orthorhombic Bi₂Ca [Cmcm] by r²SCAN+D4 → E_f -0.64 eV per atom
tetragonal Ni₄HfAs₄ [I4/mmm] by r²SCAN+rVV10 → E_f -0.21 eV per atom
MoWCoAl6 [P2] by r2SCAN → E_f -0.17 eV per atom
monoclinic AuCuTeSe₃ [P2₁/m] by r2SCAN → E_f -0.09 eV per atom
orthorhombic ordered Ga₀.₂Sc₀.₆In₀.₂N [Imm2] by optB88-vdW (remark: doubtful: it includes the strain energy of another functional's geometry) → E_f -1.31 eV per atom
monoclinic V₂Mg₂O₇ [C2/m] by r2SCAN → E_f -2.81 eV per atom [experimental value: V2Mg2O7 (P-1): formation enthalpy = -2835 kJ/mol (298 K, Kubaschewski's thermochemical tables)]
cubic InPt₂Mg [Fm3̄m] by SCAN (remark: doubtful: it includes the strain energy of another functional's geometry) → E_f -0.77 eV per atom
triclinic C₄₂H₁₈F₈O₄ [P1̄] by r²SCAN+rVV10 → E_f -0.26 eV per atom
trigonal Hf₆N [P3̄1m] by PBEsol → E_f -0.58 eV per atom
cubic PdZnP [F4̄3m] by MACE-MPA-0 (machine-learned potential) → E_f -0.22 eV per atom
Ag2Be17S18 [P-4m2] by HSE06 → E_f -1.08 eV per atom
orthorhombic PdUGe [Pnma] by r2SCAN → E_f -0.66 eV per atom
monoclinic La₄CSeS₂ [P2/m] by HSE06 (remark: doubtful: it includes the strain energy of another functional's geometry) → E_f -1.78 eV per atom
cubic AlMo₂Ti [F4̄3m] by r2SCAN → E_f -0.22 eV per atom
trigonal Ti₅NbC₆ [P3̄m1] by r2SCAN → E_f -1.00 eV per atom
orthorhombic RhCaSr₂ [Pnma] by r²SCAN+rVV10 → E_f -0.19 eV per atom
hexagonal CoW₂MgP₄ [P6₃/mmc] by r²SCAN+rVV10 → E_f -0.47 eV per atom
orthorhombic BiSnAu₃Sb [Cmcm] by LDA → E_f -0.07 eV per atom
rhombohedral InCe₃K₃S₈ [R3̄m] by r²SCAN+rVV10 → E_f -1.82 eV per atom
tetragonal Cd₂SiSeF₆ [I4̄2d] by r2SCAN → E_f -2.60 eV per atom
tetragonal AuNb₇ [P4/mmm] by r2SCAN → E_f -0.08 eV per atom
monoclinic ordered Sr₀.₅Ca₀.₅Se₂ [C2/m] by SCAN (remark: doubtful: it includes the strain energy of another functional's geometry) → E_f -1.42 eV per atom
orthorhombic Sn₄Cu₄Tb₃ [Immm] by r2SCAN → E_f -0.58 eV per atom
tetragonal Co₆Sc₂B [I4/mmm] by r2SCAN → E_f -0.18 eV per atom
tetragonal NbTaO [P4mm] by MS2 (remark: doubtful: it includes the strain energy of another functional's geometry) → E_f -1.10 eV per atom
orthorhombic Ga₃Sr₃Si₂ [Cmcm] by r2SCAN → E_f -0.54 eV per atom
trigonal Zn₄HgCdTe₆ [P3m1] by PBEsol → E_f -0.33 eV per atom
ludwigite-type Cu₂GaO₅B by r²SCANh → E_f -1.68 eV per atom
SnGeO4 [I-4] by MACE-MPA-0 (machine-learned potential) → E_f -1.66 eV per atom
rhombohedral ordered Na₀.₅Rb₀.₅SrCl₃ [R3] by vdW-DF2 → E_f -2.55 eV per atom
hexagonal Ge₆SiO₈ [P6₃mc] by r2SCAN → E_f -1.53 eV per atom
triclinic BONH₂ [P1̄] by HSE06+D3 → E_f -1.19 eV per atom